Simulation summary

Compound; Space group; Method; Co spin moment [μB]; measured
CoCO3; R-3c; rev-vdW-DF2; 2.46; -
cobalt phosphorus trisulfide; C2/m, No. 12; optB88-vdW; 0.75; ordered moment 3.4 μB (monoclinic layered van der Waals, for Co, neutron diffraction)